## Ti$_3$Br$_2$Cl$_4$ (P3m1)
GW (G0W0@HSE06) results
computed band gap: 1.06 eV

## MgCd$_4$Zn$_2$Te$_7$ (Imm2), uniaxial strain ε = -2% along [100]
DFT-HSE06 results
computed band gap: 1.77 eV

## Au$_2$Ge$_2$BiSb (Pm), uniaxial [001] strain of +1%, laterally clamped
DFT-HSE06 results
remark: doubtful: it relaxed to a cell whose proportions differ from the given one's by over 8%
computed band gap: 0.00 eV

## ZnHg$_2$SSe$_2$ (Cmc2$_1$)
DFT-HSE06 results
computed band gap: 0.78 eV

## CoSn$_2$V$_3$(PO$_4$)$_6$ (P1)
DFT-HSE06 results
computed band gap: 2.03 eV

## HoAgTe$_2$ (P$\bar{4}$2$_1$m)
DFT-HSE06 results
remark: 4f levels left out
computed band gap: 1.40 eV

## Ca$_3$RhN$_3$ (P6$_3$/m)
DFT-HSE06 results
computed band gap: 0.59 eV

## NaZnHf$_2$F$_{11}$ (C2/m)
DFT-HSE06 results
computed band gap: 8.91 eV

## Cs$_2$SnHgCl$_6$ (R$\bar{3}$), in the Cs$_2$SnHgBr$_6$ lattice
DFT-HSE06 results
computed band gap: 1.30 eV

## Rb$_2$TeBr$_3$Cl$_3$ (Cm)
r2SCAN+D3(BJ)-ATM results
computed band gap: 2.37 eV

## SrCuPdF$_6$ (P312)
DFT-HSE06 results
computed band gap: 4.12 eV

## SrGe$_2$O$_5$ (P$\bar{1}$)
DFT-HSE06 results
computed band gap: 4.29 eV

## Mn$_5$SnO$_8$ (C2)
r2SCAN+U results
computed band gap: 0.44 eV

## Ga2Te2Se (Cc)
GW (G0W0@r2SCAN) results
computed band gap: 2.24 eV
expt.: Ga2Te2Se (defect zincblende, vacancies without long-range order, F-43m): band gap 1.27 eV (optical transmission and reflectance)

## Al2AsSe4 (P4/nnc)
DFT-HSE06 results
computed band gap: 2.41 eV

## β-InSe, uniaxial strain ε = -0.5% along [11$\bar{2}$0]
HSE06+D3 results
computed band gap: 1.31 eV
expt.: unstrained InSe (P63/mmc): band gap 1.28 eV